Simulation summary

Within PET-OMat-S+D3(BJ) (machine-learned potential), ordered W₀.₅Mo₀.₅SSe (space group P3m1) is found to have a lowest ω_opt(Γ) (< 0 if imaginary) of 15.70 cm^-1.
AuCu3-type In₃Y was studied in PET-OMAD-S (machine-learned potential), where its average volume per atom equals 23.8 Å3/atom. As measured, it has a volume of 24.33 Å³/atom (diffraction).
Within r2SCAN+rVV10, GeNBr (space group C2) is found to have a crystallographic density Dx of 4.16 g/cm^3 and an energy of cohesion of 3.83 eV/atom.
SrK₂Sb₂O₇ (space group C2/c) was studied in r2SCAN, where its magnetic moment equals 0.00 μ_B/atom.
thallium manganese tin telluride (Tl₂MnSnTe₄) (space group I4̄2m) was studied in PBE, where its crystallographic density Dx equals 6.75 g/cm^3, its decomposition energy (negative if stable) equals 34 meV atom⁻¹ and its energy of cohesion equals 2.82 eV/atom.
SrAuBi (space group P63mc) was studied in r2SCAN, where its crystallographic density Dx equals 9.13 g/cm^3, its energy of cohesion equals 3.35 eV/atom and its density of states at the Fermi energy equals 0.04 per eV per atom.
LaMg₃ intermetallic (space group Fm3̄m) was studied in r2SCAN, where its crystallographic density Dx equals 3.334 g/cm^3, its avg. NN distance rNN equals 3.248 angstrom, its a-axis length equals 7.500 angstrom and its ⟨dNN⟩ (Mg site, 8-fold coordination) equals 3.248 angstrom. Measurements on it find a = 7.494 Å (BiF3 type).
calcium vanadium oxide (CaV₂O₆) (space group C2/m) was studied in r2SCAN, where its crystallographic density Dx equals 3.57 g/cm^3 and its energy of cohesion equals 5.97 eV/atom.
Within LDA, ordered Hg₀.₅Zn₀.₅S (space group P3m1) (-3% biaxial strain in the (0001) plane) is found to have an average volume per atom of 20.8 Å3/atom.
Within PBEsol, beta-Mg₂Si (-2.25% biaxial strain in the (001) plane) is found to have a lowest ω_opt(Γ) (< 0 if imaginary) of 254.0 cm^-1.
yttrium iodide (YI₃) (space group R3̄) was studied in HSE06+D3, where its calculated minimum direct band gap equals 3.82 eV, its crystallographic density Dx equals 4.91 g/cm^3 and its decomposition energy (negative if stable) equals -201 meV atom⁻¹. Experimentally, it has a density of 4.62 g/cm³ (trigonal).
Within r2SCAN, Al (space group Im3̄m) is found to have an average volume per atom of 16.2 Å3/atom. Experiment gives Al (Fm-3m) a volume of 16.41 Å³/atom (diffraction).